With r2SCAN, we obtain for KZnAlF6 in Pnma a r2SCAN gap without the coupling of 5.90 eV.

With r2SCAN, we obtain for K3InAs2 in #72 a r2SCAN gap without the coupling of 1.02 eV.

With r2SCAN, we obtain for MgN2Cl2 in C2/m a r2SCAN gap without the coupling of 6.08 eV.

With r2SCAN, we obtain for Pt3TeS8 in R-3m a r2SCAN gap without the coupling of 0.27 eV.

With r2SCAN, we obtain for RbUO3F in #11 a r2SCAN gap without the coupling of 2.33 eV.

With r2SCAN, we obtain for Tl2TeI6 in P21/c a r2SCAN gap without the coupling of 1.69 eV. Measurements on it find an optical gap of 1.47 eV (optical).

Calculations on KMgSb in #129 with r2SCAN yield a r2SCAN gap without the coupling of 1.75 eV.

Calculations on C7H2NBr2Cl in #11 with r2SCAN yield a r2SCAN gap without the coupling of 3.27 eV.

Calculations on C11H9N3O in #2 with r2SCAN yield a r2SCAN gap without the coupling of 2.71 eV.

With r2SCAN, we obtain for BeGeN2 in #33 a r2SCAN gap without the coupling of 4.14 eV. As measured, BeGeN2 (Pmc21) has a band gap of 4.9 eV (powder, diffuse reflectance).

With r2SCAN, we obtain for C3H2N6O2 in P212121 a r2SCAN gap without the coupling of 3.71 eV.

With r2SCAN, we obtain for C16H10N4 in #5 a r2SCAN gap without the coupling of 2.47 eV.

With r2SCAN, we obtain for ordered InAs0.875P0.125 in #216 a r2SCAN gap without the coupling of 0.26 eV.

Calculations on TlPaOBr4 in #12 with r2SCAN yield a r2SCAN gap without the coupling of 2.25 eV.

With r2SCAN, we obtain for KBr4 in #2 a r2SCAN gap without the coupling of 1.99 eV.

With r2SCAN, we obtain for K4Mg3H10 in #139 a r2SCAN gap without the coupling of 3.73 eV.

Calculations on AsS2 in #2 with r2SCAN yield a r2SCAN gap without the coupling of 1.72 eV.

With r2SCAN, we obtain for InGaAs2 in I-42d a r2SCAN gap without the coupling of 0.53 eV. Experimentally, Ga0.5In0.5As (alloy) has a band gap of 0.8 eV (polycrystal, 100 K, direct, n = 5e16 to 2.5e18 cm-3, photoconductivity).

Calculations on C13H13NO3S in P-1 with r2SCAN yield a r2SCAN gap without the coupling of 3.98 eV.

Calculations on Pb2PoI2 in R-3m with r2SCAN yield a r2SCAN gap without the coupling of 1.56 eV.

Calculations on C7H9NO3 in #19 with r2SCAN yield a r2SCAN gap without the coupling of 2.70 eV.

With r2SCAN, we obtain for Li2ScO2F in Pmmn a r2SCAN gap without the coupling of 4.95 eV.

With r2SCAN, we obtain for LuHO in F-43m a r2SCAN gap without the coupling of 4.08 eV.

Calculations on Cs2CaCl3F in #71 with r2SCAN yield a r2SCAN gap without the coupling of 6.15 eV.

Calculations on lead disulfide in #205 with r2SCAN yield a r2SCAN gap without the coupling of 0.98 eV.

With r2SCAN, we obtain for T1-phase sodium metaniobate in #63 a r2SCAN gap without the coupling of 2.24 eV. In the lab, NaNbO3 (Pbcm) shows a band gap of 3.78 eV (295 K, spectroscopic ellipsometry).

Calculations on TiRuF6 in #148 with r2SCAN yield a r2SCAN gap without the coupling of 0.89 eV.

Calculations on NH4Zn4(NH3)(PO4)3 in #2 with r2SCAN yield a r2SCAN gap without the coupling of 4.47 eV.

Calculations on Li5TcO6 in C2/m with r2SCAN yield a r2SCAN gap without the coupling of 1.69 eV.